Task: estimate the DFT (r2SCAN) result for Al1 Pd2 Sn1 [P4/mmm, No. 123].
Answer: field gradient Vzz (Pd) -0.88 ×10²¹ V/m², field gradient's asymmetry (Pd) 0.00, quadrupole coupling size (Pd) 14.1 MHz, highest NQR line (Pd) 4.23 MHz, field gradient Vzz (Al) 1.39 ×10²¹ V/m² and field gradient's asymmetry (Al) 0.00

Task: estimate the DFT (r2SCAN) result for B3 Ba1 Cs1 O6 [P321, No. 150].
Answer: formation energy -2.7 eV per atom

Task: estimate the DFT (r2SCAN) result for a (14-1) slab of Ac1 Cu8 In7 O16 [P2/m, No. 10].
Answer: surface ionization energy 4.7 eV

Task: estimate the DFT (r2SCAN) result for ZnGa2GeN4 [I-42m] (remark: without LO-TO splitting).
Answer: highest zone-center phonon 734 cm⁻¹

Q: What does PET-OMat-S (machine-learned potential) give for wakefieldite (yttrium vanadate) ((100) in-plane biaxial strain of +1%)?
A: The volume is 14 Å³ per atom.
Measurements on unstrained YVO4 (I41/amd) find a volume of 13.28 Å³/atom (diffraction).

Task: estimate the r²SCAN+U result for BaMnF6 [Fm-3m].
Answer: calculated band gap 4.2 eV

Q: What does DFT (r2SCAN) give for potassium tetracyanothallate(III) [I4_1/a, No. 88]?
A: The formation energy is 0.3 eV per atom.

Task: estimate the DFT (r2SCAN) result for Na3 O6 Sr2 Tc1 [C2/m, No. 12].
Answer: energy above hull 36 meV/atom, cohesive energy 4.66 eV/atom and density 4.34 g/cm³

Q: What does r²SCAN+U give for kanonaite (MnAlSiO5)?
A: The electrons per atom (filled shells, Mn 3d) is 4.9, the band centre from the valence band top (filled shells, Mn 3d) is -3.43 eV, the electrons per atom (filled shells, Al 3p) is 0.7, the band centre from the valence band top (filled shells, Al 3p) is -4.77 eV, the electrons per atom (filled shells, Si 3p) is 0.9 and the band centre from the valence band top (filled shells, Si 3p) is -5.27 eV.

Q: What does r²SCAN+U+rVV10 give for AgMnCl4 [C2/c]?
A: The hole mass (at 6° from the normal to the bc plane) is 1.3 m_e, the hole mass (at 6° from c) is 4.2 m_e and the hole mass (along b) is 5.6 m_e.

Task: estimate the DFT (PBEsol) result for As1 La4 Pt4 Sb3 [Imm2, No. 44] (remark: doubtful: the cell and its end members may not have kept one structure).
Answer: energy of mixing from LaPtAs and LaPtSb in the P63/mmc structure 8.056 meV/atom

Q: What does r²SCAN shifted to the HSE06 gap give for K3Sr2TcO6 [C2/m]?
A: The refractive index at long wavelengths is 1.99, the electronic permittivity is 3.96, the birefringence at long wavelengths is 0.236, the birefringence at 589 nm is 1.609 and the onset of direct absorption at 1 per μm is 1.79 eV.

Q: What does DFT (r2SCAN) give for Ca2 Mg1 Ni9 [R-3m, No. 166]?
A: The resistivity times mean free path along worst axis is 21.8 ×10⁻¹⁶ Ω m² and the spin polarisation of current is 17 %.

Q: What does EAM (force field) give for Au3Cu [I4/mmm]?
A: The volume is 15 Å³ per atom.
Experiment gives Au3Cu (Pm-3m) a volume of 17.07 Å³/atom (diffraction).

Q: What does DFT (r2SCAN) give for B1 C2 Sc2 [I4/mmm, No. 139]?
A: The elongation of the equilibrium shape is 1.51, the flatness of the equilibrium shape is 1, the share of the equilibrium shape on its main form of face is 71 %, the mean surface energy of the equilibrium shape is 1.50 J/m², the formation energy of a 5 nm particle is -0.541 eV per atom and the sphericity of the equilibrium shape is 0.82.

Q: What does r²SCAN+rVV10 give for Bi3 W1 [P3m1, No. 156]?
A: The magnetic moment is 0.0 μB per atom.

Q: What does DFT (r2SCAN) give for ScMoRh6 [P4/mmm]?
A: The elastic constant (C11) is 444 GPa, the elastic constant (C12) is 101 GPa, the elastic constant (C13) is 180 GPa, the elastic constant (C33) is 399 GPa, the elastic constant (C44) is 184 GPa and the elastic constant (C66) is 101 GPa.

Q: What does DFT (r2SCAN) give for Ge1 Rh2 [Fm-3m, No. 225]?
A: The mean Bader charge (Rh) is -0.27 e and the mean Bader charge (Ge) is 0.54 e.

Task: estimate the r²SCAN with HSE06 band edges result for C at the P position in Hg1 P2 [P4_32_12, No. 96] (8b lattice site, (x, y, z) = (0.02, 0.02, 0.63), growth limit where this defect forms most easily) (remark: further charges may be stable).
Answer: formation energy with Fermi level at valence band top (charge +1) 2.90 eV and formation energy with Fermi level at valence band top (charge -1) 3.15 eV

Q: What does DFT (r2SCAN) give for Ga2 Mg1 Pt3 [P6/mmm, No. 191]?
A: The unscreened plasma energy of free electrons is 5.97 eV, the least unscreened plasma energy over polarisations is 3.46 eV, the lowest plasmon is 13.30 eV, the plasmonic quality −ε1/ε2 at 633 nm is 0.39 and the sunlight absorbed by an opaque piece is 35 %.

Q: What does r²SCAN+U give for Bi1 Mn1 O6 Sn1 [Pc, No. 7]?
A: The bulk modulus is 168 GPa.

Task: estimate the r²SCAN with HSE06 band edges result for Li on Be's site in Zn3BeSe4 [P-43m] (in the growth that favours it most) (remark: further charges may be stable).
Answer: formation energy with Fermi level at valence band top (charge +1) 1.65 eV, formation energy with Fermi level at valence band top (charge 0) 0.98 eV and formation energy with Fermi level at valence band top (charge -1) 1.15 eV

Q: What does r²SCAN+U give for K1 Np1 O6 Ta1 [Imma, No. 74]?
A: The sizes of spin moments (with spin-orbit coupling, Np) is 0.97 μB.

Task: estimate the r²SCAN+U result for Ba1 F6 In1 Mo1 [P-3, No. 147] (remark: has imaginary modes; without LO-TO splitting).
Answer: highest zone-center phonon 499 cm⁻¹